Computed values

r2SCAN run on Ba2MoN3 (barium molybdenum nitride) (Cmce), (010) surface plane finished: work function = 2.33 eV
HSE06 run on gadolinium oxyorthosilicate (P21/c) finished: theoretical band gap = 6.50 eV [observed: band gap 5.95 eV]
HSE06 run on Mg3WN4 (magnesium tungsten nitride) (Pmn21), Al(Mg) center, 4b (0.25, 0.33, 0.5) (remark: further charges may be stable) finished: transition level above valence band (+1/0) = 4.13 eV, transition level below conduction band (+1/0) = 0.69 eV, transition level above valence band (0/-1) = 4.78 eV, transition level below conduction band (0/-1) = 0.04 eV
r2SCAN+SOC run on SrFe2O6 (strontium iron oxide) (P-31m) (remark: not the ground state) finished: largest spin moment on one atom = 2.447 μB, largest orbital moment on one atom, in size = 0.003 μB